r²SCAN predicts that the (100) surface of ScNi₄Sn (#216) (outermost layer half a layer of Sc, subsurface 2 Ni) has a surface energy γ of 1.76 J/m^2.
vdW-DF-cx gives skippenite (Bi₂Se₂Te) (+4.5% (11-20) biaxial strain) a theoretical band gap E_g of 0.74 eV. When unstrained Bi2Se2Te (alloy, R-3m) is measured, the band gap is 0.25 eV (ARPES at 10-80 K).
r2SCAN + SOC gives MoMnCo₂ (#123) an orbital moment per Co atom (M ∥ c) of 0.050 μB, a m_orb(Mo) for M ∥ a of -0.019 μB and a m_orb(Co) for M ∥ a of 0.050 μB.
r2SCAN + SOC gives CdIn2SiAs4 (I-42m) (remark: The undoped crystal's own electrons and holes change the coefficient by 10 μV/K or more up to 10¹⁹ per cm³ at 900 K, and the second set's often at heavier doping and lower temperature too. Those values hang on the gap, and on giving electrons and holes the same relaxation time. r2SCAN usually makes a gap too narrow. HSE06 gives these bands a gap of 0.94 eV) an a-axis Seebeck coefficient α_a (undoped, T = 600 K) of -397 μV K⁻¹, an a-axis Seebeck coefficient α_a (undoped, T = 900 K) of -259 μV K⁻¹, an undoped thermopower at 600 K with ∇T along c of -368 μV K⁻¹ and an undoped thermopower at 900 K with ∇T along c of -230 μV K⁻¹.
r2SCAN+rVV10 with HSE06 band edges predicts that Hᵢ in Hg₄BeSe₅ (#82) (growth conditions most conducive to defect formation) has a defect formation energy E^f for a mid-gap Fermi level of 0.97 eV.
r²SCAN predicts that Sr₂AuN (#63) has a Sr 4d contribution to N(E_F) in states per eV per Sr atom of 0.043, an Au 5d contribution to N(E_F) in states per eV per Au atom of 0.005 and a N 2p contribution to N(E_F) in states per eV per N atom of 0.15.
r²SCAN gives ordered NaIn₀.₇₅Al₀.₂₅S₂ (#166) a distance to the convex hull of 26 meV atom⁻¹, a cohesive energy (E_coh) of 3.58 eV per atom and a calculated density of 3.69 g/cm3.
r2SCAN shifted to the HSE06 gap predicts that Ag₅Al₂F₁₂ (#12) has a long-wavelength refractive index of 1.79, an optical permittivity ε_opt of 3.22, a refractive index at 589 nm of 2.12, an optical anisotropy Δn in the long-wavelength limit of 0.254, a birefringence at a wavelength of 589 nm of 0.866 and a photon energy hν at the 1 per micron onset of direct absorption of 2.07 eV.
r²SCAN predicts that Cu₂CoGa (#123) has a small-sphere absorption in water over the 400–700 nm range of 16 μm²/μm³ and a small-sphere absorption in water over the 700–1350 nm range of 6.7 μm²/μm³.
r2SCAN+rVV10 gives a random alloy of PdS0.5Se1.5 (Pbca) a mixing enthalpy of 9.1 meV atom⁻¹, a mixing enthalpy interaction parameter of 0.073 eV per shared site, a calculated density of 6.27 g/cm3 and a relative volume deviation from Vegard's law of 0.5 %.
r²SCAN gives YPt₄Al₃ (#166) a principal component of the electric field gradient at the yttrium site of -0.88 ×10²¹ V/m² and an EFG asymmetry parameter η at the Y site of 0.00.
r²SCAN gives Sc₃Ag₄Sn₄ (#71) a Bader partial charge averaged over Sc sites of 1.53 e, a Bader partial charge averaged over Ag sites of -0.53 e and a Bader partial charge averaged over Sn sites of -0.62 e.